monoclinic gallium(III) oxide [C2/m]
functional: HSE06
computed band gap: 3.0 eV
measured: Ga2O3 (β, C2/m): band gap 4.85 eV

monoclinic Ag2SiSe3 [P2_1/c]
functional: PBEsol
computed band gap: 0.6 eV

monoclinic gadolinium niobate [P2/c], (010) face, t_film = 10.9 Å
functional: HSE06
computed band gap: 4.7 eV
measured: bulk GdNbO4 (monoclinic fergusonite, C2/c): band gap 4.93 eV (powder, UV-vis diffuse reflectance)

ZnMn3O7 [R-3]
functional: r2SCAN+U
computed band gap: 2.1 eV

tetragonal Mo6IrAl [P4/mmm]
functional: PBEsol
computed band gap: 0.0 eV

monoclinic BiCdO2Cl [P2_1/m]
functional: r2SCAN
computed band gap: 3.5 eV

tetragonal YScCu [I4mm], (110) face, t_film = 9.4 Å
functional: HSE06
computed band gap: 0.0 eV

C6H4ClNO2 [P1], at 4 GPa
functional: SG4
computed band gap: 2.8 eV

monoclinic BiAs3Se6 [P2_1/m], +1.5% isotropic strain within the (001) plane
functional: evGW0@r2SCAN
remark: doubtful: the step to a band edge, which was taken from another method's bands, may not hold here
computed band gap: 1.0 eV

Sr2LaFeO6 [Fm-3m]
functional: vdW-DF-cx
remark: not the ground state
computed band gap: 0.4 eV

tetragonal PZT 20/80 [P4]
functional: HSE06
computed band gap: 3.2 eV

rhombohedral CdAlSbTe [R3m]
functional: DD-RSH-CAM with spin-orbit coupling
computed band gap: 1.7 eV

Li4GeS4 [Pnma], on the r2SCAN structure
functional: r2SCAN0
computed band gap: 4.6 eV
measured: band gap 4.13 eV (orthorhombic)

orthorhombic Mg4Te3S [Pmm2]
functional: HSEsol
computed band gap: 2.6 eV

orthorhombic CuMnO3F [Imma]
functional: HSE06
computed band gap: 1.2 eV

tetragonal MgCu5Ge2 [P4/mmm]
functional: r2SCAN
computed band gap: 0.0 eV